DFT results

| compound | space group | theory | r²SCAN energy gap with spin-orbit interaction [eV] | experiment |
|---|---|---|---|---|
| Ca3V2O8 | C2/m | r2SCAN + spin-orbit coupling | 3.88 | Ca3V2O8 (R3c): optical gap 3.55 eV (powder, UV-vis diffuse reflectance onset) |
| CuPt-ordered In0.5Ga0.5P | - | r2SCAN + spin-orbit coupling | 1.06 | band gap 1.85 eV (CuPt-ordered, 298 K, ordered alloy, smallest gap observed) |
| B2Ba2ClO6Y | P21/m, monoclinic | r2SCAN + spin-orbit coupling | 4.76 | - |
| K3Hg2ZnF9 | P-3m1 | r2SCAN + spin-orbit coupling | 1.70 | - |
| F6IrY | R-3, rhombohedral | r2SCAN + spin-orbit coupling | 2.49 | - |
| Ra3S8V2 | R-3m, rhombohedral | r2SCAN + spin-orbit coupling | 1.59 | - |
| Sc2Se6Tl3Y | C2/m, monoclinic | r2SCAN + spin-orbit coupling | 0.96 | - |
| N3Sr3Ta | P63/m, hexagonal | r2SCAN + spin-orbit coupling | 1.19 | - |